Simulation summary

revTPSS run on B2 CoTi (Pm-3m, No. 221) finished: formation energy = -0.41 eV/atom [experimental value: formation enthalpy -82.6 kJ/mol (298 K, direct synthesis calorimetry)]
HSE06+SOC run on RbLi2N3H6 (Cmcm, No. 63), conduction electrons finished: Seebeck coefficient at 900 K (doping 1e+18 per cm³) = -546 μV/K, Seebeck coefficient at 900 K (doping 1e+19 per cm³) = -349 μV/K, Seebeck coefficient at 900 K (doping 1e+20 per cm³) = -166 μV/K
r²SCAN+rVV10 run on amorphous Zr92La8 oxynitride with 12% N (remark: a learned potential made the glass; this method failed its lab check; its conductivities tend to be low) finished: Allen-Feldman thermal conductivity (100 K) = 0.483 W/(m K), Allen-Feldman thermal conductivity (150 K) = 0.687 W/(m K), Allen-Feldman thermal conductivity (200 K) = 0.831 W/(m K), Allen-Feldman thermal conductivity (250 K) = 0.930 W/(m K), Allen-Feldman thermal conductivity (400 K) = 1.08 W/(m K), Allen-Feldman thermal conductivity (500 K) = 1.13 W/(m K)
DFT-r2SCAN run on PdCa2 (P-62m, No. 189) finished: states at the Fermi level per eV per atom of its element (Ca 3d) = 0.40, states at the Fermi level per eV per atom of its element (Pd 4d) = 0.084
DFT-r2SCAN run on Nb2ZrCN2 (I4mm, No. 107) finished: resistivity times mean free path, ρλ (along c) = 110.9 10⁻¹⁶ Ω m²
DFT-r2SCAN run on ZnNb2Hf2 (I4/mmm, No. 139) finished: elastic constant (C11) = 200 GPa, elastic constant (C12) = 100 GPa, elastic constant (C13) = 101 GPa, elastic constant (C33) = 175 GPa, elastic constant (C44) = 49.4 GPa, elastic constant (C66) = 59.6 GPa
r²SCAN with HSE06 band edges run on BaZn3V2O10H2 (R-3m, No. 166), Mo_V defect (remark: further charges may be stable; By its imaginary polar vibration the perfect crystal would distort at 0 K, and these numbers are for the undistorted form) finished: zero phonon line (hole capture at charge 0) = 3.85 eV, relaxation energy (hole capture at charge 0) = 1.15 eV, mean phonon energy (hole capture at charge 0) = 89 meV, lower bound on the Huang Rhys factor (hole capture at charge 0) = 12.9, emission peak if radiative (hole capture at charge 0) = 2.70 eV
r²SCAN+rVV10 run on InLiGe3 (I-4, No. 82) finished: magnetic moment = 0.00 μB/atom
r²SCAN+rVV10 with HSE06 band edges run on ScLiCs2Cl6 (R-3m, No. 166), Li_Sc defect, 3a (0, 0, 0) (remark: further charges may be stable) finished: emission width at 300 K (electron capture at charge -1) = 0.73 eV
DFT-r2SCAN run on Ca2Au4ZnAl3 (P-4m2) finished: nearest neighbours (Au–Al) = 2.49 Å, nearest neighbours (Au–Zn) = 2.60 Å, nearest neighbours (Ca–Au) = 3.35 Å
DFT-r2SCAN run on Ge3N4 (P31c, No. 159), under uniaxial strain of -2.4% in the [11-20] direction (remark: without LO-TO splitting) finished: highest zone-center phonon = 913 cm-1 [experimental value: unstrained Ge3N4 (Fd-3m): highest zone-centre phonon 854 cm⁻¹ (polycrystal, Raman)]
DFT-r2SCAN run on InIr2Nb2Sb (I-42d, No. 122) finished: elastic constant (C11) = 278 GPa, elastic constant (C12) = 137 GPa, elastic constant (C13) = 138 GPa, elastic constant (C33) = 277 GPa, elastic constant (C44) = 77.6 GPa, elastic constant (C66) = 78.5 GPa
PET-OMat-S (machine-learned potential) run on Bi2VZr3Hf3 (P-62m, No. 189) finished: elastic constant C44 = 59.70 GPa, Poisson's ratio (Hill average) = 0.304, longitudinal speed of sound in a polycrystal = 3.821 km/s, transverse speed of sound in a polycrystal = 2.026 km/s, elastic Debye temperature = 238.2 K
DFT-PBEsol run on AcLi3Sb2 (P-3m1, No. 164) finished: lowest optical phonon at the zone centre (negative if imaginary) = 83.19 cm⁻¹
r²SCAN+rVV10 with HSE06 band edges run on Pm-3m LaPd3(110) on I23 Bi12SiO20(110) (remark: this method failed a lab check: a barrier's change between two metals on one substrate) finished: electron barrier = 0.938 eV, hole barrier = 2.43 eV
DFT-r2SCAN run on Au5CuMg4 (P4/mmm, No. 123) finished: states at the Fermi level per eV per atom of its element (Cu 3d) = 0.081, states at the Fermi level per eV per atom of its element (Au 5d) = 0.048
DFT-r2SCAN run on NbRh (P4/mmm) finished: colour CIELAB (L*) = 84, colour CIELAB (a*) = -2, colour CIELAB (b*) = 2, colour CIELAB (C*) = 2
DFT-r2SCAN run on Pt5Au (P4/mmm) finished: states at the Fermi level per eV per atom of its element (Pt 5d) = 1.35, states at the Fermi level per eV per atom of its element (Au 5d) = 0.23
DFT-r2SCAN run on Ni2TlSe2 (I4/mmm, No. 139) finished: unscreened plasma energy of free electrons = 2.66 eV, least unscreened plasma energy over polarisations = 1.89 eV, lowest plasmon = 8.48 eV, sunlight absorbed by an opaque piece = 58 %, daylight through a 10 nm film = 41 %, width of hyperbolic range = 0.00 eV [experimental value: plasma energy 4.51 eV (roughly, in the basal plane, with narrow and broad Drude terms together, at 300 K, by optical reflectance, on a single crystal)]
r²SCAN+D3(BJ)-ATM run on Cu2Zr3Hf (P4mm, No. 99) finished: calculated band gap = 0.00 eV
r²SCAN+rVV10 run on Heusler GaNbCo2, (1 1 0) surface finished: work function = 4.52 eV
r²SCAN+SOC run on In2SiTe (I-42d, No. 122), p-type transport (remark: The undoped crystal's own electrons and holes change the coefficient by 10 μV/K or more up to 10¹⁸ per cm³ at 900 K, and the second set's often at heavier doping and lower temperature too. Those values hang on the gap, and on giving electrons and holes the same relaxation time. r2SCAN usually makes a gap too narrow. HSE06 gives these bands a gap of 0.98 eV) finished: highest power factor over relaxation time (300 K) = 6.7 ×10¹⁰ W/(m K² s), highest power factor over relaxation time (600 K) = 25 ×10¹⁰ W/(m K² s), highest power factor over relaxation time (900 K) = 49 ×10¹⁰ W/(m K² s)
r²SCAN+rVV10 run on In4Ba5Po4S7 (Imm2, No. 44) finished: calculated least direct gap = 1.17 eV, calculated band gap with spin-orbit coupling = 0.78 eV
r²SCAN+rVV10 run on SnMgP (C2/m, No. 12) finished: field gradient Vzz (P) = 7.62 ×10²¹ V/m², field gradient's asymmetry (P) = 0.01